First-principles data

AgCoS2 (space group R-3m), electron transport by HSE06+SOC -> S at carrier concentration 1e+18 cm⁻³ and T = 300 K -558 μV K⁻¹, S at carrier concentration 1e+19 cm⁻³ and T = 300 K -361 μV K⁻¹, S at carrier concentration 1e+20 cm⁻³ and T = 300 K -176 μV K⁻¹, S at carrier concentration 1e+21 cm⁻³ and T = 300 K -60 μV K⁻¹
Al2O3-HfO2-TiO2 glass (38.8 mol% HfO2 and 17.3 mol% TiO2, balance Al2O3) by r2SCAN+rVV10 (remark: a learned potential made the glass) -> mass per unit volume 5.465 g/cm3, E 163.951 GPa, average cation CN 5.332, average distance between bonded atoms 1.932 Å, energy of formation -3.391 eV/atom
K4YNp3Se8 (space group R-3m) by r2SCAN+rVV10 -> energy above hull (E_hull) 0.0 meV per atom, E_coh per atom 4.65 eV/atom, crystal density 5.51 g/cm3, energy of formation including the spin-orbit interaction -1.830 eV/atom
LiYPdPb (space group F-43m) by HSE -> calculated minimum vertical band gap 0.938 eV
Li2SiO3 (lithium metasilicate) (space group Cmc21) by r²SCAN -> cell volume per atom 9.8 A^3/atom; vs measured: volume 9.84 Å³/atom (diffraction)
SrEuSi (space group Pnma) by r²SCAN -> Eu 5d orbital occupancy per atom 1.7, Eu 5d-band center vs. VBM (occupied states) -2.14 eV, Eu 4f orbital occupancy per atom 6.9, Eu 4f-band center vs. VBM (occupied states) -0.17 eV, Si 3p orbital occupancy per atom 3.6, Si 3p-band center vs. VBM (occupied states) -1.46 eV
CaCu3Ti4O12 (space group Im-3) by HSE -> optical dielectric constant 5.83, refraction index 2.41, double refraction 0.000, sub-bandgap reflectance 0.171, clamped-ion polarisability 29.7 Å³ per formula unit; vs measured: electronic permittivity 6.5 (perovskite-derived cubic, single crystal, infrared reflectivity fit); CaCu3Ti4O12 (Im-3): refractive index 2.85 (film, at 532 nm)
YBiS3 (space group P21/m) by r2SCAN+rVV10 -> elastic constant C11 94.9 GPa, elastic constant C12 31.1 GPa, elastic constant C13 27.6 GPa, elastic constant C22 97.4 GPa, elastic constant C23 21.7 GPa, elastic constant C33 29.1 GPa
ZnInGaSe2S2 (space group C2), for T = 600 K by r²SCAN -> third-order force as a percentage of the second-order force for classical thermal displacements 26, % of heat-carrying phonon scattering from 4ph processes 15, percentage of lattice thermal conductivity from wave-like tunnelling 3
Rh6IrPd (space group P4/mmm) by r²SCAN -> average partial charge on rhodium by Bader partitioning 0.04 e, average partial charge on iridium by Bader partitioning -0.11 e, average partial charge on palladium by Bader partitioning -0.10 e
Im-3m Cs(100) on top of Fm-3m LaS(100) by r2SCAN+rVV10 -> ideal work of separation 0.249 J/m^2, d_min (film–substrate) 3.48 Å, contact potential difference Φ(Cs) − Φ(LaS) 0.0236 eV
Fe2P-type dinickel phosphide by HSE -> magnetic moment 0.00 μB per atom
defect chalcopyrite ZnGa2S4 (space group I-4), interstitial H, in the growth that favours it most by r2SCAN with HSE06 band edges -> defect formation energy at mid-gap 1.31 eV
gamma-calcium orthogermanate, hole transport by HSE06+SOC -> (S²σ/τ)_max at T = 300 K 9.3 ×10¹⁰ W/(m K² s), (S²σ/τ)_max at T = 600 K 13 ×10¹⁰ W/(m K² s), (S²σ/τ)_max at T = 900 K 14 ×10¹⁰ W/(m K² s)
iota-phase Ce7O12 by r2SCAN+U -> cell volume per atom 15.7 A^3/atom; vs measured: volume 15.64 Å³/atom (diffraction)
monoclinic strontium chromate by r2SCAN shifted to the HSE06 gap -> long-wavelength index of refraction 2.03, optical dielectric constant 4.10, index of refraction at 589 nm 2.10, long-wavelength Δn 0.082, birefringence (λ = 589 nm) 0.091, constringence 19; vs measured: refractive index 2.01